Q: What unit-cell volume has been measured for YbCd2 (MgZn2 type (C14), P63/mmc, Z = 4)?
A: 298.3 Å³, or 24.86 Å³ per atom.

Task: give the experimental result for ZrS2 (CdI2 type, P-3m1, 3 atoms per cell).
Answer: unit-cell volume 66.76 Å³, or 22.25 Å³ per atom

Task: give the experimental result for Na2ZnGe (Cmcm, Z = 4, 167 K, diffraction).
Answer: unit-cell volume 375.1 Å³, or 23.45 Å³ per atom

Task: give the experimental result for CrAg3ClO4 (P4/nmm, Z = 2, 293 K, diffraction).
Answer: unit-cell volume 289.7 Å³, or 16.10 Å³ per atom

Task: give the experimental result for BaNd2ZnO5 (I4/mcm, Z = 4).
Answer: unit-cell volume 525.2 Å³, or 14.59 Å³ per atom

Q: What unit-cell volume has been measured for TiGePd (P-62m, 9 atoms per cell, 293 K, diffraction)?
A: 139.7 Å³, or 15.52 Å³ per atom.

Task: give the experimental result for BaTiO3 (P4mm, 5 atoms per cell, diffraction).
Answer: unit-cell volume 64.27 Å³, or 12.85 Å³ per atom

Task: give the experimental result for BAs (zincblende, F-43m, 8 atoms per cell, single crystal).
Answer: unit-cell volume 109.4 Å³, or 13.68 Å³ per atom

Task: give the experimental result for BaSi (Cmcm, Z = 4, diffraction).
Answer: unit-cell volume 247.8 Å³, or 30.97 Å³ per atom

Q: What unit-cell volume has been measured for Co20Ti3B6 (Cr23C6 type (tau), Fm-3m, 116 atoms per cell)?
A: 1172 Å³, or 10.10 Å³ per atom.

Q: What unit-cell volume has been measured for PtTe2 (Cd(OH)2 type, P-3m1, Z = 1, 293 K, X-ray powder diffraction)?
A: 73.28 Å³, or 24.43 Å³ per atom.

Q: What unit-cell volume has been measured for LaRu4Sb12 (filled skutterudite, Im-3, Z = 2, high-pressure synthesis)?
A: 798.7 Å³, or 23.49 Å³ per atom.